Mo₃Ni₂O₈ (P6₃mc, hexagonal), chromium substituting for nickel (Cr_Ni) (4-fold site), 1 in 4 by r²SCAN → lattice constant a 5.753 Å, lattice constant c 9.877 Å, mean distance from the doped site to its 4 nearest neighbours 1.956 Å, change in volume per atom 0.592 %
Al₄CN₂S (I-42m, tetragonal) by r²SCAN → lattice constant a 4.683 Å, lattice constant c 9.178 Å, density 2.970 g/cm³, mean distance to the nearest neighbour 1.973 Å, mean distance from C to its 4 nearest neighbours 1.922 Å
GeSi₅C₆ (Cm, monoclinic), aluminum substituting for silicon (Al_Si) (site 4 of 5), 4% Al by r2SCAN+D3(BJ) → lattice constant a 10.99 Å, lattice constant b 3.038 Å, lattice constant c 9.601 Å, mean distance from the doped site to its 4 nearest neighbours 1.970 Å, change in volume per atom 0.543 %
anti-ThCr2Si2-type BiLa₂O₂, -0.8% biaxial strain in the (001) plane by r²SCAN → lattice constant a 4.045 Å, lattice constant c 14.33 Å, density 7.345 g/cm³, mean distance to the nearest neighbour 2.635 Å, shortest distance from La to its first shell of neighbours 2.367 Å, longest distance from La to its first shell of neighbours 2.367 Å [lab value: unstrained BiLa2O2 (I4/mmm): a = 4.084 Å (powder)]